Experimental results

- Ti2AlC (P63/mmc, Z = 2, powder, XRD): unit cell volume (experimental) 108.8 Å³, or 13.61 Å³ per atom
- Ag (Fm-3m, 4 atoms per cell, polycrystal, X-ray diffraction): unit cell volume (experimental) 68.52 Å³, or 17.13 Å³ per atom
- Nd2CuO4 (tetragonal, I4/mmm, Z = 2, ceramic, 298 K, powder X-ray diffraction): unit cell volume (experimental) 189 Å³, or 13.50 Å³ per atom
- BaHgGeSe4 (Ama2, Z = 4, 153 K, X-ray diffraction): unit cell volume (experimental) 830.1 Å³, or 29.65 Å³ per atom
- CuH3C3S3BrN3 (Pa-3, 112 atoms per cell, 293 K, diffraction): unit cell volume (experimental) 1679 Å³, or 14.99 Å³ per atom
- CeCoIn5 (tetragonal, P4/mmm, 7 atoms per cell): unit cell volume (experimental) 160.7 Å³, or 22.95 Å³ per atom
- Li4TaN3 (Ibca, Z = 8, diffraction): unit cell volume (experimental) 676.5 Å³, or 10.57 Å³ per atom
- SmF3 (Pnma, 16 atoms per cell, 293 K, X-ray diffraction): unit cell volume (experimental) 207.7 Å³, or 12.98 Å³ per atom